Q: What does MACE-MPA-0 (machine-learned potential) give for K2AgAuTe2 in P-6m2 (remark: without LO-TO splitting)?
A: The maximum zone-center phonon frequency (no LO-TO splitting) is 144 1/cm.

Q: What does r²SCAN+rVV10 with HSE06 band edges give for the tetragonal ZnCN2 (100)/tetragonal Si3Ge (210) [diamond structure (310)] interface?
A: The valence band offset E_v(film) − E_v(substrate) is -2.23 eV and the conduction band offset E_c(film) − E_c(substrate) is 1.87 eV.

Task: estimate the HSE06 with spin–orbit coupling result for holes in tetradymite (Bi2Te2S).
Answer: thermopower at 900 K for a doping level of 1e+20 cm⁻³ 237 μV/K and thermopower at 900 K for a doping level of 1e+21 cm⁻³ 112 μV/K

Task: estimate the r²SCAN+U result for Na2Pu2O7 in C2/m, no. 12.
Answer: Pu–O nearest-neighbor distance 1.82 Å and Na–O nearest-neighbor distance 2.28 Å

Q: What does rSCAN give for SrMoF6 in P312, no. 149?
A: The magnetization M is 0.2 μB/atom.

Task: estimate the r²SCAN result for HoAuIn in P-62m, no. 189.
Answer: volume per atom 22 Å³ per atom
When it is measured, the volume is 22.02 Å³/atom (diffraction).

Q: What does HSE give for FrAg2AuS2 in C2/m?
A: The computed direct gap E_g^dir is 3.04 eV, the computed SOC-corrected band gap is 2.49 eV and the computed direct gap E_g,dir with spin-orbit coupling included is 2.92 eV.

Task: estimate the HSE result for the RbMg(CO3)F(11-20) surface in P-62m, no. 189 (top layer 2 Rb, then 2 O, from the bulk band edges).
Answer: surface ionization potential (IP) 5.4 eV

Task: estimate the r²SCAN+U result for Rb2UF6 in Immm, no. 71.
Answer: a-axis hole effective mass 7.3 m_0

Q: What does r²SCAN give for the Fe3B4(112) surface in Immm, no. 71 (top layer B, then FeB)?
A: The E_vac − E_F is 4.9 eV.

Task: estimate the PBEsol with spin–orbit coupling result for Ti4AuInN2 in P-6m2.
Answer: ω_p 2.8 eV, square root of the mean-square Fermi velocity 0.28 ×10⁶ m/s, Fermi-level density of states g(E_F) summed over spin 0.54 per eV per atom, electron-phonon coupling parameter λ_ep 0.34, λ_tr 0.33 and phonon energy at 50% of the integrated transport EPC strength λ_tr 31 meV

Task: estimate the r²SCAN result for CaF2 in I41/amd, no. 141.
Answer: shear modulus 11 GPa and E 31 GPa
Experimentally, CaF2 (Fm-3m) has a Young's modulus of 111 GPa (polycrystal, conventional grain size). Experimentally, CaF2 (fluorite, Fm-3m) has a shear modulus of 42.72 GPa (295.5 K, Hill average of single-crystal constants, pulse ultrasonic).

Q: What does PBEsol+DMFT give for MgMnPd2 in R-3m?
A: The computed E_gap is 0.0 eV.

Task: estimate the r²SCAN result for Sc2Ru5InSi2 in P4/mbm, no. 127.
Answer: DOS at E_F 0.63 per eV per atom

Q: What does r²SCAN give for SrMg2Sb2 in P-3m1, no. 164?
A: The ε_elec from r2SCAN is 8.49.

Task: estimate the r²SCAN+rVV10 result for Sr5CaS6 in C2/m.
Answer: average atomic basin volume of strontium from Bader analysis 18.6 Å^3, average atomic basin volume of calcium from Bader analysis 14.0 Å^3 and average atomic basin volume of sulfur from Bader analysis 35.1 Å^3